Simulation summary

crystal & symmetry & case & theory & remark & result & measured \\
\hline
Ta$_{3}$Ni & Pm$\bar{3}$m & - & SCAN & - & volume 15.9 Å³/atom & - \\
HgPt$_{2}$Te$_{2}$ & R$\bar{3}$m & - & r2SCAN+rVV10, from the Fermi surface & - & mean plasma frequency 5.63 eV & - \\
rubidium triiodide & Pnma & - & r2SCAN+rVV10 & - & bulk modulus 12 GPa & - \\
Na3TaSeS3 & R3m & - & r2SCAN meta-GGA & - & density 3.72 g/cm³; cohesive energy 4.11 eV/atom & - \\
β-cristobalite-type germania & I$\bar{4}$2d & - & GGA-PBEsol & - & shear modulus (Hill average) 16.99 GPa; Young's modulus (Hill average) 41.97 GPa; elastic constant C11 59.57 GPa; elastic constant C12 -6.51 GPa; elastic constant C13 22.38 GPa & GeO2 (amorphous): Young's modulus = 43 GPa; GeO2 (amorphous, vitreous): shear modulus = 18.9 GPa (77 K) \\
Rb$_{3}$TlF$_{4}$ & Pm$\bar{3}$m & - & DD-r2SCANH with spin-orbit coupling & - & excess of the least direct gap over the band gap by DD-r2SCANH 0.00 eV & - \\
ZrSnO3 & R-3 & - & vdW-DF-cx & - & volume 17.2 Å³/atom & - \\
InTiNbN$_{4}$ & Cmc2$_{1}$ & - & r2SCAN meta-GGA & - & density 6.62 g/cm³; cohesive energy 5.50 eV/atom & - \\
(NO$_{2}$)CoNF$_{4}$ & P$\bar{1}$ & - & r2SCAN+U+rVV10 & - & largest atomic moment 3.07 μB; magnetisation 0.00 T; lead of parallel spins over the best other order -77 meV per magnetic atom & - \\
Ca$_{2}$BN$_{2}$(N$_{3}$) & C2/m & - & HSE06 hybrid DFT & - & net moment 0.00 μB/atom & - \\
ordered K$_{0.5}$Na$_{0.5}$H & P4/mmm & - & DFT-LDA & doubtful: it includes the strain energy of another functional's geometry & energy of mixing from NaH and KH in the Fm-3m structure 53.86 meV/atom & - \\
Pd$_{3}$HgTl$_{2}$ & P6/mmm & - & r2SCAN meta-GGA & - & volume 21.4 Å³/atom & - \\
Gd$_{2}$OsO$_{7}$ & P$\bar{1}$ & - & r2SCAN meta-GGA & - & largest atomic moment 6.82 μB; magnetisation 0.00 T; lead of parallel spins over the best other order -2 meV per magnetic atom & - \\
AgFe3Se5 & P1 & - & r2SCAN meta-GGA & - & density 5.12 g/cm³; cohesive energy 3.59 eV/atom & - \\
B2 potassium iodide & - & - & vdW-DF3-opt2 & - & calculated least direct gap 3.69 eV & KI (rocksalt, Fm-3m): band gap = 6.0 eV \\
Hf2ZrCN2 & P3m1 & - & PET-OMat-S (machine-learned potential) & - & bulk modulus 230 GPa & - \\
SrCrO$_{2}$ & P4/mmm & double counting: following, kelvin: 600 & PBEsol+DMFT at 600 K, paramagnetic & - & paramagnet's gap by DMFT 1.9 eV; paramagnet's largest lasting local moment along one axis by DMFT 3.8 μB; largest instantaneous local moment along one axis by DMFT 3.88 μB & - \\
B2 MgLa & Pm$\bar{3}$m & - & GGA-PBE & - & density of states within about 0.2 eV of the Fermi level 0.988 states/eV per atom; mean Fermi velocity 3.668 10⁵ m/s & - \\
LuFeCuGe$_{2}$ & I$\bar{4}$m2 & - & r2SCAN meta-GGA & - & volume 16.2 Å³/atom & - \\
cadmium(II) chloride & R$\bar{3}$m & under 6 GPa & PET-MAD-S 1.6+D3(BJ) (machine-learned potential) & - & volume 21.3 Å³/atom & CdCl2 (R-3m) at ambient pressure: volume = 24.94 Å³/atom (diffraction) \\
cadmium telluride & Cmc2$_{1}$ & - & PBE+D3 & - & mean electron mass 0.07 m_e & CdTe (F-43m): electron mass = 0.1 m_e (298 K) \\
ReGaSi & P4/nmm & - & r2SCAN+rVV10 & - & mean electron mass 0.51 m_e & - \\
tricalcium diborate & R$\bar{3}$c & - & r2SCAN meta-GGA & - & density 3.12 g/cm³; energy above competing phases -52 meV/atom; cohesive energy 6.39 eV/atom & density = 3.1 g/cm³ \\
CsSbSe$_{2}$ & P2$_{1}$/c & - & r2SCAN+rVV10 & - & density 4.55 g/cm³; energy above competing phases 31 meV/atom; cohesive energy 3.06 eV/atom & density = 4.92 g/cm³ (direct density measurement) \\
fluorite-type strontium chloride & Fm$\bar{3}$m & - & DFT-LDA & - & calculated smallest direct gap 5.143 eV & band gap = 7.5 eV (Cl K and L2) \\
LuAgCdSe3 & Imm2 & - & DD-r2SCANH with spin-orbit coupling & - & excess of the least direct gap over the band gap by DD-r2SCANH 0.29 eV & - \\
LiInSi & F-43m & - & GGA-PBEsol & - & bulk modulus 55 GPa & - \\
RbAgBi$_{2}$Se$_{4}$ & R$\bar{3}$m & element: Ag & PET-MAD, harmonic (on a structure that the potential relaxed and DFT didn't) & - & lowest optical phonon at Γ (negative if imaginary) by a learned potential 30 cm⁻¹; highest phonon at Γ without the LO shift by a learned potential 168 cm⁻¹; lowest phonon among the waves that double the cell (negative if imaginary) by a learned potential 12 cm⁻¹; most imaginary phonon (negative, or 0 if there is none) by a learned potential 0 cm⁻¹; top of the phonon spectrum by a learned potential 169 cm⁻¹; mean phonon frequency by a learned potential 87 cm⁻¹ & - \\
CsZnAlF$_{6}$ & Imma & - & r2SCAN, of the electrons alone, at long wavelengths & - & refractive index 1.470; birefringence 0.004 & - \\
PbGe$_{3}$O$_{8}$ & Immm & - & GGA-PBEsol & - & energy of formation -1.49 eV/atom & - \\
Li2CuSn2 & P-3m1 & - & r2SCAN meta-GGA & - & volume 18.8 Å³/atom & - \\
InGa$_{2}$Sb$_{2}$As & P3m1 & (11$\bar{2}$0)-oriented surface, film thickness 6.5 Å & GGA-PBEsol & doubtful: the gap is so narrow that the bands may be crossed or inverted & calculated band gap 0.10 eV & - \\